Calculated properties

crystal	symmetry	case	functional	remark	result	measured
BiAlTeO6	P-31c	-	r²SCAN	-	isochoric molar heat capacity at 50 K 27.0 J/(mol K); isochoric molar heat capacity at 100 K 62.1 J/(mol K); isochoric molar heat capacity at 200 K 123.3 J/(mol K); isochoric molar heat capacity at 298 K 162.9 J/(mol K); isochoric molar heat capacity at 600 K 205.2 J/(mol K); isochoric molar heat capacity at 1000 K 216.9 J/(mol K)	-
LiTb₄Ga₆Al₆	Im-3m	-	r2SCAN, quasi-harmonic to first order, at constant pressure, with the electrons' part, if any	-	C_p(300 K) from r2SCAN 408 J/(mol K)	-
Co₄Rh	I4/m	(001) biaxial strain, ε_∥ = +2%, ε_⊥ = 0	PBEsol+DMFT	-	electronic heat capacity coefficient 83.80 mJ/(mol K²)	-
chalcopyrite copper gallium sulfide (CuGaS2)	-	-	PBEsol	-	orientation-averaged linear thermal expansion coefficient α_L(300 K) 7.533 ×10⁻⁶ K⁻¹; thermodynamic Grüneisen parameter γ_th at 300 K 0.972; heat capacity at 300 K under constant pressure 90.12 J/(mol K); entropy S at T = 298.15 K 117.56 J/(mol K)	linear thermal expansion coefficient 8 10⁻⁶/K (chalcopyrite, 295 K, X-ray diffraction), heat capacity 89.2 J/(mol K) (single crystal)
BaIn₂Te₄	Cccm	-	r2SCAN+rVV10	-	isochoric molar heat capacity at 50 K 98.7 J/(mol K); isochoric molar heat capacity at 100 K 144.9 J/(mol K); isochoric molar heat capacity at 200 K 165.9 J/(mol K); isochoric molar heat capacity at 298 K 170.8 J/(mol K); isochoric molar heat capacity at 600 K 173.6 J/(mol K); isochoric molar heat capacity at 1000 K 174.3 J/(mol K)	-
Tb7RuI12	R-3	-	r2SCAN+rVV10	-	E_above_hull 3 meV atom⁻¹; total density of states (TDOS) at E_F 0.30 per eV per atom; band value of the electronic specific heat coefficient 14.0 mJ/(mol K²); density 6.14 g cm⁻³; total magnetic moment without the 4f contribution 1.01 μB per formula unit; formation enthalpy with spin-orbit coupling -1.407 eV/atom	-
L12 Ni₃In	-	-1.2% [001] uniaxial strain	PBEsol+DMFT	-	electronic heat capacity coefficient 26.016 mJ/(mol K²)	Ni3In (P63/mmc): Sommerfeld coefficient 51.6 mJ/(mol K²) (with the phonons' share taken from Ni₃Sn, at a low temperature, from the heat capacity, on a sintered polycrystal)
alpha-tungsten diphosphide (WP2)	-	-	r²SCAN	-	E_above_hull 36 meV atom⁻¹; crystal binding energy relative to isolated atoms 5.30 eV/atom; total density of states (TDOS) at E_F 0.25 per eV per atom; band value of the electronic specific heat coefficient 1.77 mJ/(mol K²); density 9.25 g cm⁻³; formation enthalpy with spin-orbit coupling -0.363 eV/atom	density 9.3 g/cm³ (α); WP2 (Cmc21): Sommerfeld coefficient 1.5 mJ/(mol K²) (at low temperatures, by heat capacity, on single crystals)
MgRuIrSn	F-43m	-	PBEsol+DMFT	-	electronic heat capacity coefficient 3.220 mJ/(mol K²)	-
MnRh4AuGa2	P4/mmm	-	r²SCAN	-	E_above_hull 102 meV atom⁻¹; crystal binding energy relative to isolated atoms 4.71 eV/atom; total density of states (TDOS) at E_F 0.59 per eV per atom; band value of the electronic specific heat coefficient 11.20 mJ/(mol K²); density 11.7 g cm⁻³; formation enthalpy with spin-orbit coupling -0.450 eV/atom	-
melt-quenched amorphous 90.7SiO₂–9.3Al₂O₃ (mol%)	-	-	r2SCAN+rVV10	a learned potential made the glass	phonon contribution to the entropy at 300 K 1.70 k_B per atom; zero-point energy 103 meV atom⁻¹	-
ScGaAl	P6₃/mmc	-	r²SCAN	-	E_above_hull 18 meV atom⁻¹; crystal binding energy relative to isolated atoms 4.06 eV/atom; total density of states (TDOS) at E_F 0.37 per eV per atom; band value of the electronic specific heat coefficient 2.58 mJ/(mol K²); density 4.44 g cm⁻³	-